compound  space group  system  method  remark  calculated bandgap [eV]  experimental value
rhombohedral Bi2 Ge1 Te4  No. 166  under uniaxial strain of -1% in the [0001] direction  DFT-HSE06  -  1.0  unstrained Bi2 Ge1 Te4 (R-3m): band gap 0.2 eV
TeO3  R-3c  +6.75% shear strain between [1-100] and [11-20]  GLLB-SC  -  3.0  unstrained TeO3 (R-3c): optical gap 3.1 eV (at an unstated temperature, by diffuse reflectance)
orthorhombic Ge1 Ni2 Sc2  No. 71  +2% biaxial strain parallel to (010)  DFT-HSE06  -  0.0  -
A-type Pr2O3  -  -  DFT-r2SCAN  4f levels left out  4.2  optical gap 3.9 eV (at an unstated temperature, on a single crystal)
triclinic C5H6F6O2  No. 1  -  DFT-HSE06  -  7.7  -
tetragonal Cd2 Eu4 Pb1 Tl1  No. 123  -  DFT-r2SCAN  -  0.0  -
tetragonal Ru1 Si2 Ti2  No. 127  under uniaxial strain of -2.4% in the [100] direction  HLE17  -  0.0  -
Ca2CrHfO6  P21/c  -  r2SCAN+U  -  0.8  -
rhombohedral Sc1 Se3 Si1  No. 148  -  DD-r2SCANH with spin-orbit coupling  -  2.3  -
monoclinic Br1 I1 La1  No. 11  -  HISS  -  0.0  -
trigonal Ir1 Np1 O6 Pb1  No. 163  -  DFT-r2SCAN  -  0.4  -
rhombohedral Ca1 Ge1 O8 Te2  No. 166  -  EV93  -  0.0  -